First-principles data

We ran PW91 on GaB2P3 (I-4m2) and found that its hole mass (harmonic mean over directions) is 0.263 m_e.

When zinc blende HgTe (4 GPa) is calculated with PET-OMAD-S+D3(BJ) (machine-learned potential), the volume is 31 Å³/atom. In the lab, HgTe (F-43m) at ambient pressure shows a volume of 33.50 Å³/atom (diffraction).

We ran r2SCAN on Mn₂BaSb₂ (I4/mmm, tetragonal) and found that its density is 5.79 g/cm³ and its cohesive energy is 3.47 eV/atom.

When hcp Mg (2 GPa) is calculated with RPBE, the density of states within about 0.2 eV of the Fermi level is 0.393 states/eV per atom, the mean Fermi velocity is 9.901 10⁵ m/s, the Drude plasma energy (mean over directions) is 7.503 eV, the Drude plasma energy (in the basal plane) is 7.288 eV, the Drude plasma energy (along c) is 7.915 eV and the resistivity times mean free path, ρλ (mean over directions) is 10.05 10⁻¹⁶ Ω m².

When Al₂ScGaN₄ (R-3m, rhombohedral) is calculated with PBE, the mean electron effective mass is 0.47 m_e.

We ran isotropic Eliashberg theory in PBEsol on D019 InTi₃ and found that its superconducting temperature by isotropic Eliashberg theory is 0.0 K.

When MoTc2Si (Fm-3m) is calculated with phonons alone in r²SCAN, at 300 K, the mean free path of electrons at 300 K is 5.1 nm.

We ran r²SCAN+rVV10 on MoCl₃ (P-1, triclinic) and found that its volume is 23 Å³/atom. Experiment gives MoCl3 (C2/c) a volume of 22.32 Å³/atom (diffraction).

When chalcopyrite NaPN₂ ((001) plane strained biaxially by +4.5%) is calculated with PET-OMAD-S (machine-learned potential), the energy relative to the unstrained cell is 27.41 meV/atom and the mean in-plane stress, positive in tension is 8.941 GPa.

We ran r²SCAN+rVV10 on GaTiCu₂ (Fm-3m, cubic) and found that its net magnetic moment is 0.0 μB/atom.

When BaS₂C₂N₂ (Pnnm, orthorhombic) is calculated with PBEsol, of the electrons alone, at long wavelengths, the refractive index is 1.820 and the birefringence is 0.556.

We ran PBEsol on zinc blende BeTe (uniaxial strain ∥ [111]: +1%) and found that its bulk modulus is 59 GPa. Measurements on unstrained BeTe (zinc blende (B3), F-43m) find a bulk modulus of 66.8 GPa (powder, 300 K).

We ran MEAM (force field) on alpha-Ti ((0001) plane strained biaxially by -1.6%) and found that its volume is 17 Å³/atom. As measured, unstrained Ti (P63/mmc) has a volume of 17.64 Å³/atom (diffraction).

When the (311) surface of MgH2 (Pa-3) is calculated with r2SCAN, the surface energy is 0.6 J/m2.

When β-Na₃PS₄ is calculated with r²SCAN+rVV10, the net magnetic moment is 0.0 μB/atom.

We ran r2SCAN on GaIr₃Ca₂ (P6₃/mmc, hexagonal) and found that its density is 11.30 g/cm³ and its states at Fermi level is 0.568 per eV per atom.

When cubic PtK₂Br₆ (Fm-3m, cubic) is calculated with rev-vdW-DF2, the net magnetic moment is 0.0 μB/atom.

When KN₃H₈ (C222₁, orthorhombic) is calculated with r²SCAN+D3, the net magnetic moment is 0.0 μB/atom.

We ran r2SCAN on AlZn₂CdMn₄ (I4/mmm, tetragonal) (remark: the magnetic order is undecided) and found that its largest atomic moment is 3.80 μB, its magnetisation is 0.00 T, its size of the spin polarisation at Fermi level is 0.0 % and its lead of parallel spins over the best other order is -3 meV per magnetic atom.

When GaCo₂Sr₂C (Immm, orthorhombic) is calculated with r2SCAN, the density is 5.20 g/cm³, the energy above competing phases is 87 meV/atom, the cohesive energy is 4.04 eV/atom and the states at Fermi level is 0.39 per eV per atom.

When TiNb2CN2 (P-6m2) is calculated with PBEsol (remark: doubtful), the Drude plasma energy (along c) is 3.768 eV.

We ran r²SCAN+D4 on SbIO₂F₄ (C2, monoclinic) and found that its net magnetic moment is 0.0 μB/atom.

We ran r²SCAN+rVV10 on Bi₂Sr₂Ra (C2/c, monoclinic) and found that its net magnetic moment is 0.0 μB/atom.

When CuAsSe (Cmc21) is calculated with r²SCAN+rVV10, the density is 5.69 g/cm³, the energy above competing phases is 69 meV/atom and the cohesive energy is 3.39 eV/atom. As measured, CuAsSe (Pbcn) has a density of 5.5 g/cm³ (single crystal, measured density).